DFT results

NpMgBa₂S₅ (Cmc2₁) | r2SCAN+rVV10 | heat of formation -2.11 eV/atom
Ru₂Sc₂Si₂C (C2/m) | r²SCAN | heat of formation -0.76 eV/atom
BaAu2GaGe (I-4m2), -1.5% biaxial strain in the (110) plane | HSE | computed band gap 0.00 eV
orthorhombic CuBa₂Tl₂O₆ (Cmce) | r²SCAN | mean atomic volume 16.1 Å³ per atom; vs observed: volume = 15.87 Å³/atom (diffraction)
Cu₂Ni₃Co (P3m1), uniaxial [112̄0] strain of +2.4%, laterally clamped | EAM (force field) | E(ε) − E(0) 5.073 meV per atom | σ (uniaxial, tension positive) 5.682 GPa
AgPt₈ (I4/mmm) | r²SCAN (remark: metallic, and in good metals electrons carry most of the heat) | ratio of bulk modulus to shear modulus 3.55 | longitudinal speed of sound 4.16 km s⁻¹ | S-wave velocity VS 1.88 km s⁻¹ | Debye velocity 2.12 km s⁻¹ | T_Debye 253 K | minimum lattice thermal conductivity κ_min 0.71 W/mK
InP/In₀.₄₃₇₅Al₀.₅₆₂₅As₀.₆₂₅P₀.₃₇₅ heterostructure on a (001) InP substrate | HSE06 with spin–orbit coupling | conduction band offset Ec(second layer) − Ec(first layer) 0.460 eV | valence band offset Ev(first layer) − Ev(second layer) -0.079 eV | computed energy gap of the first layer 1.384 eV | computed energy gap of the second layer 1.765 eV
CuGeP2 (I-42d) | r²SCAN | width of the hyperbolic frequency range 0.00 eV | mean ε2 over 800–2500 nm (interband only, no Drude term) 14
Sr5(PO4)3F (P63/m), (10-10) surface, ending in SrO2 over Sr2O and, on the other side, ending in Sr over O | r²SCAN | surface energy γ̄ (mean of top and bottom surfaces) 1.05 J/m² | occupied surface-state energy referenced to the valence band top 1.01 eV | empty surface state depth below EC 0.89 eV | mean direction-averaged surface stress (tensile positive) -0.2 N/m
Ge/GaAs0.9375Sb0.0625 on GaAs(110) | HSE06 with spin–orbit coupling | valence band offset Ev(first layer) − Ev(second layer) 0.464 eV | computed energy gap of the first layer 0.711 eV | computed energy gap of the second layer 1.15 eV
Ba₂Si₃O₈ (P2₁/c), point defect V_{O}, crystallographic site 4e at (0.23, 0.23, 0.48), synthesis conditions most favoring the defect | r2SCAN with HSE06 band edges (remark: further charges may be stable) | defect formation energy E^f for a mid-gap Fermi level 1.20 eV
C₇H₇MgNO₆ (C2/c) | r2SCAN+rVV10 | effective mass of electrons in the layer plane 4.5 m_e | n-type DOS effective mass 4.7 m_e | effective density of states in the conduction band at room temperature 2.6e+20 cm⁻³ | energy offset of the second conduction band from the first 0.00 eV | mh* 5.3 m_e | hole effective mass parallel to the layers 3.6 m_e
wurtzite MnTe (P6₃mc) | PBEsol+DMFT (remark: not the ground state) | computed band gap 2.38 eV; vs observed: MnTe (P63mc): band gap = 2.4 eV (film, UV-Vis absorption)
IrRuBaO₆ (P312), at a temperature of 300 K | r²SCAN | median group velocity of heat-carrying phonons along the direction of lowest thermal conductivity 1.4 km s⁻¹ | median heat-carrier lifetime in the least thermally conductive direction 12 ps
GdYO4 (Cm) | MACE-MPA-0 (machine-learned potential) | G_VRH 48.00 GPa | Hill-averaged Young's modulus 130.0 GPa | Voigt-Reuss-Hill Poisson ratio ν_VRH 0.354 | longitudinal sound velocity vl (polycrystalline) 5.784 km s⁻¹ | transverse sound velocity vt of the polycrystalline aggregate 2.750 km s⁻¹ | Debye temperature from elastic wave velocities 386.6 K
Nd₂O₅C (Cmcm), (110)-oriented surface | r²SCAN | surface energy γ 0.65 J/m²